Calculated properties

BiLa3S6 (R-3) by r2SCAN meta-GGA => bulk modulus 60 GPa
perovskite IrSrO3 by r2SCAN meta-GGA => bulk modulus 189 GPa [experiment: bulk modulus = 187.1 GPa]
PtLaSi3 (I4mm) by r2SCAN meta-GGA => bulk modulus 124 GPa
PbIn4Te3 (I4/mcm) by r²SCAN+rVV10 => bulk modulus 33 GPa
Ni4PtCo3 (P4/mmm) by MACE-MPA-0 (machine-learned potential) => bulk modulus 224 GPa
Sn2AuPt9 (P4/mmm) by r2SCAN meta-GGA => bulk modulus 225 GPa
Bi2MnHo6 (P-62m) by r²SCAN+rVV10 => bulk modulus 60 GPa
Ta2CrTe6 (P-1) by r²SCAN+rVV10 => bulk modulus 27 GPa
PbBi2CdO6 (R3) by DFT (PBEsol) => bulk modulus 87 GPa
RhNiSc3 (P2_1/m) by r2SCAN meta-GGA => bulk modulus 94 GPa
GaSm3O6 (Cmc2_1) by r2SCAN meta-GGA => bulk modulus 145 GPa
Au2YBa (P4/mmm) by r2SCAN meta-GGA => bulk modulus 57 GPa
GeVO4 (I4_1md) by r²SCAN+U => bulk modulus 259 GPa
YSr5S6 (C2/m) by r²SCAN+rVV10 => bulk modulus 61 GPa
InSb by MS2 => bulk modulus 42 GPa [experiment: bulk modulus = 48 GPa (zincblende, low-temperature limit)]
Al2ZnSc (Ama2) by r2SCAN meta-GGA => bulk modulus 90 GPa